Laboratory data

## YTiGe (I4/mmm, Z = 4, diffraction)
Measured results
unit cell volume: 250.1 Å³, or 20.85 Å³ per atom

## Rb2TiSi6O15 (Cc, 96 atoms per cell, diffraction)
Measured results
unit cell volume: 1358 Å³, or 14.15 Å³ per atom

## GaN (P63mc, 4 atoms per cell)
Measured results
unit cell volume: 45.28 Å³, or 11.32 Å³ per atom

## CsLa2Ti2NbO10 (Dion-Jacobson layered perovskite, P4/mmm, Z = 1, powder, 297 K, neutron diffraction Rietveld)
Measured results
unit cell volume: 228.2 Å³, or 14.26 Å³ per atom

## CeNi5 (P6/mmm, 6 atoms per cell, diffraction)
Measured results
unit cell volume: 82.34 Å³, or 13.72 Å³ per atom

## NiH12SO10 (P41212, Z = 4, diffraction)
Measured results
unit cell volume: 843.9 Å³, or 8.79 Å³ per atom

## Ba2Mn3(AsO)2 (I4/mmm, Z = 2)
Measured results
unit cell volume: 356.8 Å³, or 19.82 Å³ per atom

## V3Sb (Pm-3n, 8 atoms per cell, powder)
Measured results
unit cell volume: 119.1 Å³, or 14.89 Å³ per atom

## Mn2Mo3O8 (P63mc, 26 atoms per cell, diffraction)
Measured results
unit cell volume: 299 Å³, or 11.50 Å³ per atom

## Cr3P (Fe3P type, I-4, 32 atoms per cell)
Measured results
unit cell volume: 384.6 Å³, or 12.02 Å³ per atom

## C16H14Cl2Mo2N6O5 (P-1, Z = 1, 180 K, diffraction)
Measured results
unit cell volume: 538.4 Å³, or 11.96 Å³ per atom

## RhSe (NiAs type, P63/mmc, Z = 2, 298 K)
Measured results
unit cell volume: 63.02 Å³, or 15.75 Å³ per atom

## CeSbPt5 (R-3, hexagonal axes, Z = 6, 293 K, diffraction)
Measured results
unit cell volume: 771.4 Å³, or 18.37 Å³ per atom

## LiBeSb (P63mc, Z = 2, experimental value quoted from the ICSD)
Measured results
unit cell volume: 100.5 Å³, or 16.75 Å³ per atom

## Sb (rhombohedral, R-3m, hexagonal axes, 6 atoms per cell)
Measured results
unit cell volume: 181 Å³, or 30.16 Å³ per atom

## ThN (NaCl type, Fm-3m, Z = 4, 298 K, melted in 1.5 atm N2, purest sample, Debye-Scherrer X-ray diffraction)
Measured results
unit cell volume: 137.3 Å³, or 17.16 Å³ per atom

## La (γ (bcc), Im-3m, 2 atoms per cell, above 865 °C)
Measured results
unit cell volume: 77.31 Å³, or 38.65 Å³ per atom

## CdSe (hexagonal, P63mc, 4 atoms per cell, single crystal)
Measured results
unit cell volume: 112.4 Å³, or 28.10 Å³ per atom

## C2H6N5Cl (P212121, Z = 4, 293 K, diffraction)
Measured results
unit cell volume: 572.8 Å³, or 10.23 Å³ per atom

## RbCd4As3 (R-3m, hexagonal axes, 24 atoms per cell, 200 K, diffraction)
Measured results
unit cell volume: 640.8 Å³, or 26.70 Å³ per atom

## TiO (NaCl-type, Fm-3m, Z = 4)
Measured results
unit cell volume: 73.56 Å³, or 9.20 Å³ per atom

## Mn2O3 (Ia-3, Z = 16, diffraction)
Measured results
unit cell volume: 835.2 Å³, or 10.44 Å³ per atom

## Sr2Sb (I4/mmm, 12 atoms per cell, diffraction)
Measured results
unit cell volume: 435.5 Å³, or 36.29 Å³ per atom

## Tl2PtC4N4 (P21/c, Z = 2, diffraction)
Measured results
unit cell volume: 432.5 Å³, or 19.66 Å³ per atom